{"formula": "Rh₂CoSn", "sg": "No. 139", "case": "(101) surface, top layer a half-occupied layer of Co, then Rh", "xc": "r2SCAN meta-GGA", "perpendicular relaxation of the outermost cobalt atoms away from the slab's central plane [Å]": -0.28}
{"formula": "IrAuCu₄", "sg": "No. 47", "xc": "vdW-DF3-opt1", "DOS within ~0.2 eV of E_F [states/eV per atom]": 0.718}
{"formula": "CaBi₂TiO₆", "sg": "No. 146", "case": "under an applied pressure of 6 GPa", "xc": "DFT (PBEsol)", "static dielectric constant": 33.5}
{"formula": "BaHf(AsO₄)₂", "sg": "No. 147", "xc": "r2SCAN meta-GGA", "formation energy relative to the convex hull [meV atom⁻¹]": 14, "cohesive energy (E_coh) [eV atom⁻¹]": 5.47, "ρ [g/cm^3]": 5.30, "spin-orbit-corrected formation energy per atom [eV atom⁻¹]": -2.399}
{"formula": "SnGe₄C", "sg": "No. 8", "case": "uniaxial [001] strain of -1.5%", "xc": "DFT (PBEsol)", "DOS within ~0.2 eV of E_F [states/eV per atom]": 0.097, "strain energy E_s [meV atom⁻¹]": 1.354, "longitudinal stress in uniaxial tension (+) or compression (−) [GPa]": -1.387}
{"formula": "ZnMn₄O₈", "sg": "No. 166", "xc": "r2SCAN+U", "largest local spin moment inside an integration sphere [μ_B]": 4.14}
{"formula": "burnt lime", "xc": "r2SCAN+D3(BJ)", "atomic volume [A^3/atom]": 13.6, "measured": "volume 13.91 Å³/atom (diffraction)"}
{"formula": "Y4NiRu3", "sg": "I4/mmm", "xc": "r2SCAN meta-GGA", "formation enthalpy [eV atom⁻¹]": -0.33}
{"formula": "YHfGa₃", "sg": "No. 63", "xc": "r2SCAN meta-GGA", "V_zz(Y) [×10²¹ V/m²]": -2.09, "quadrupole asymmetry parameter for yttrium": 0.05, "V_zz(Hf) [×10²¹ V/m²]": -9.81, "quadrupole asymmetry parameter for hafnium": 0.20, "abs(C_Q) for Hf [MHz]": 799, "frequency of the uppermost Hf NQR line [MHz]": 171}
{"formula": "bismuth oxytelluride", "sg": "No. 139", "case": "+4.5% [100]/[001] shear strain", "xc": "DFT-LDA", "DOS within ~0.2 eV of E_F [states/eV per atom]": 0.053, "strain energy E_s [meV atom⁻¹]": 4.483, "shear stress σ_s [GPa]": 1.638}
{"formula": "YFeSn3", "sg": "Cmmm", "xc": "r2SCAN meta-GGA", "average net Bader charge per Y atom [e]": 1.66, "average net Bader charge per Fe atom [e]": -0.31, "average net Bader charge per Sn atom [e]": -0.45}
{"formula": "LiCa₄F₁₀", "sg": "No. 12", "xc": "r2SCAN meta-GGA", "formation energy relative to the convex hull [meV atom⁻¹]": 34, "cohesive energy (E_coh) [eV atom⁻¹]": 5.03, "ρ [g/cm^3]": 3.12}